Calculated properties

film of V(100) on ScRh3(100) by r2SCAN+rVV10 → work of separation 6.16 J/m², shortest distance across 2.38 Å, contact potential -0.884 eV
Y2TeSeS (space group C2/m, No. 12) by r2SCAN+rVV10 → band centre from the valence band top (filled shells, Se 4p) -2.37 eV, electrons per atom (filled shells, S 3p) 4.8, band centre from the valence band top (filled shells, S 3p) -2.65 eV
K2TbScTe4 (space group P2/m, No. 10) by r2SCAN+rVV10 → nearest neighbours (Sc–Te) 2.98 Å, nearest neighbours (Tb–Te) 3.08 Å, nearest neighbours (K–Te) 3.42 Å
C10H12N4O5S (space group P1, No. 1) by r2SCAN+SOC → r2SCAN gap with the coupling 3.40 eV
Ti3MnFe4Co4AlSi3 (space group P4/mmm) by r2SCAN meta-GGA (remark: the magnetic order is undecided) → largest atomic moment 3.24 μB, magnetisation 0.38 T, size of the spin polarisation at Fermi level 100 %, lead of parallel spins over the best other order 2 meV per magnetic atom
Ag2SnSTe2 (space group Cmc21, No. 36) by AM05 → formation energy -0.06 eV/atom
Ti2RuNi2Pt5 (space group P4/mmm, No. 123) by r2SCAN meta-GGA → volume 14.2 Å³/atom
Ba3In2O6(001)/AlInP2(100) [zincblende (110)] heterostructure by r2SCAN+rVV10 with HSE06 band edges → valence offset (film less substrate) -0.87 eV, conduction offset (film less substrate) -0.94 eV
Ti3Al2O (space group P4132, No. 213) by r2SCAN meta-GGA → field gradient Vzz (Ti) -3.92 ×10²¹ V/m², field gradient's asymmetry (Ti) 0.86, quadrupole coupling size (Ti) 23.4 MHz, highest NQR line (Ti) 4.62 MHz, field gradient Vzz (Al) -1.31 ×10²¹ V/m², field gradient's asymmetry (Al) 0.00
Sr2CrMn2P2O2 (space group I4/mmm) by HSE06 hybrid DFT → calculated band gap 1.26 eV
AlGaSb (12.5% Al)–In0.1875Al0.8125As0.3125Sb0.6875 heterointerface, strained to InAs (001) by HSE06+SOC → electron barrier from the first layer into the second 0.270 eV, hole barrier from the first layer into the second 0.467 eV, calculated first layer's gap 0.733 eV, calculated second layer's gap 1.470 eV
NaAlMo2O8 (space group C2/c) by r2SCAN meta-GGA → elastic constant (C11) 145 GPa, elastic constant (C12) 40.6 GPa, elastic constant (C13) 26.4 GPa, elastic constant (C22) 65.5 GPa, elastic constant (C23) 33.6 GPa, elastic constant (C33) 44.4 GPa
Cs3KCd2F9 (space group P-3m1, No. 164) by r2SCAN meta-GGA → electrons per atom (filled shells, F 2p) 5.7, band centre from the Fermi level (filled shells, F 2p) -1.56 eV
Sr2ScRuO6 (space group Fm-3m, No. 225) by r2SCAN meta-GGA → distance to the next valence band of its spin 0.35 eV
Zr5TaN6 (space group C2/m) by r2SCAN meta-GGA → elastic constant (C11) 466 GPa, elastic constant (C12) 162 GPa, elastic constant (C13) 202 GPa, elastic constant (C22) 470 GPa, elastic constant (C23) 198 GPa, elastic constant (C33) 430 GPa
LaAlSeS (space group Pm, No. 6) by PET-OMat-S (machine-learned potential) → volume 23.5 Å³/atom
C10H8Br2Cl2N2Pt (space group P-1, No. 2), under an applied pressure of 1 GPa by r2SCAN+D3(BJ) → calculated smallest direct gap 2.221 eV
ScAlN2 (space group Pmc21, No. 26), negative charge carriers (e⁻) by r2SCAN+SOC → highest power factor over relaxation time (300 K) 14 ×10¹⁰ W/(m K² s), highest power factor over relaxation time (600 K) 36 ×10¹⁰ W/(m K² s), highest power factor over relaxation time (900 K) 56 ×10¹⁰ W/(m K² s)
PNO (space group Cc, No. 9) by evGW0@r2SCAN → calculated band gap 7.97 eV
Na4CaPd (space group Cmcm, No. 63) by r2SCAN meta-GGA → volume 32.9 Å³/atom
In3AlAsSb3 (space group Amm2, No. 38), S_As, 1/4 substitution by PET-OMAD-S (machine-learned potential) → substitution energy -0.53 eV
LaTa3O9 (space group Pnma, No. 62) by MACE-MPA-0+D3(BJ) (machine-learned potential) → volume 12.3 Å³/atom; vs measured: volume = 12.11 Å³/atom (diffraction)
WV3O8 (space group Cmmm, No. 65), -1% biaxial strain parallel to (001) by GGA-PBEsol → calculated band gap 0.00 eV
MgNi6As4 (space group P-6m2, No. 187) by r2SCAN meta-GGA → permittivity at 633 nm (ε1) -0.25, permittivity at 633 nm (ε2) 14